triclinic Na2MnU2(C2O4)6·4H2O (P-1); HSE; calculated minimum direct energy gap: 3.09 eV
vacancy-ordered double perovskite rubidium hexabromotellurate (Fm-3m), on the r2SCAN+rVV10 structure; G0W0@r2SCAN, plus r2SCAN's shift by spin-orbit coupling; calculated minimum direct energy gap: 3.54 eV
monoclinic ZnCoTe3O8 (C2); HSE; calculated minimum direct energy gap: 4.10 eV; calculated band gap in the presence of spin-orbit coupling: 4.09 eV
KSrGeNbO6 (P63/mmc); HSE; calculated minimum direct energy gap: 3.48 eV
Rb2VS3 (C2/m); HSE; calculated minimum direct energy gap: 2.17 eV; calculated band gap in the presence of spin-orbit coupling: 2.02 eV
tetragonal NpO2Br2 (I4/mmm); HSE; calculated minimum direct energy gap: 1.93 eV
monoclinic PbLaCoSbO6 (Pc); r2SCAN+U; calculated minimum direct energy gap: 3.18 eV; calculated band gap in the presence of spin-orbit coupling: 3.14 eV
tetragonal Sr3Te2S (I4/mmm); r2SCAN+rVV10; calculated minimum direct energy gap: 2.23 eV; calculated band gap in the presence of spin-orbit coupling: 1.84 eV
tetragonal Ag2MgSnSe4 (P-42m); HSE; calculated minimum direct energy gap: 0.92 eV; calculated band gap in the presence of spin-orbit coupling: 0.84 eV
ZnCoAl4O8 (F-43m); HSE; calculated minimum direct energy gap: 5.06 eV
triclinic C15H19BBr2Fe (P-1); HSE; calculated minimum direct energy gap: 3.57 eV; calculated band gap in the presence of spin-orbit coupling: 3.53 eV
cubic Sr2InSbO6 (Fm-3m); r²SCAN; calculated minimum direct energy gap: 2.24 eV; calculated band gap in the presence of spin-orbit coupling: 2.24 eV; vs experimental value: Sr2InSbO6 (P21/c): optical gap 4.0 eV (roughly, leaving aside a weak absorption at lower energies, at room temperature, by diffuse reflectance, on a powder)